{"formula": "Cu2O", "sg": "Fm-3m, #225", "xc": "rMS-RPBEl", "calculated band-gap energy [eV]": 0.00, "experiment": "Cu2O (cuprite, Pn-3m): band gap 2.17 eV (single crystal, 1.2 K, optical absorption)"}
{"formula": "TeSe2O6", "sg": "Pa-3", "case": "(100) surface", "xc": "r2SCAN+rVV10", "remark": "perhaps lowered by a distortion", "E_surf [J/m2]": 0.14}
{"formula": "CaIn2SnO6", "sg": "R3, #146", "case": "point defect H_i^{0}, 30-atom cell, from the pure elements", "xc": "PBEsol", "E_f [eV]": 0.66}
{"formula": "CdSiCl6", "sg": "R-3, #148", "xc": "PBEsol", "remark": "doubtful", "hole eff. mass (directional harmonic avg.) [m0]": 1.702}